DFT results

At the r²SCAN level, ZrRhCuSn [F-43m] shows a volume of 16.7 Å^3/atom.
At the SOGGA level, SrGaSiH [P3m1] (+1.2% biaxial strain in the (10-10) plane) shows a volume of 18.1 Å^3/atom. Experiment gives unstrained SrGaSiH (P3m1) a volume of 19.00 Å³/atom (diffraction).
At the r2SCAN+U+rVV10 level, K2Mn3I8 [R-3m] shows a volume of 38.9 Å^3/atom.
According to HSE06, La2FeRuGe2 [P-4m2, no. 115] (1 + 1 superlattice) has a volume of 21.5 Å^3/atom.
At the HSE06 level, ordered Sn0.4Ge0.6S0.2Se0.8 [R3m, no. 160] shows a volume of 24.4 Å^3/atom.
According to r²SCAN, In4B2Sb3As3 [P-4m2, no. 115] has a volume of 25.8 Å^3/atom.
At the GGA-PBEsol level, CsHF [C2/m] shows a volume of 22.6 Å^3/atom.
According to SevenNet-0 (machine-learned potential), K2NaYCl6 [R-3, no. 148] (+1.5% biaxial strain in the (0001) plane) has a volume of 30.7 Å^3/atom.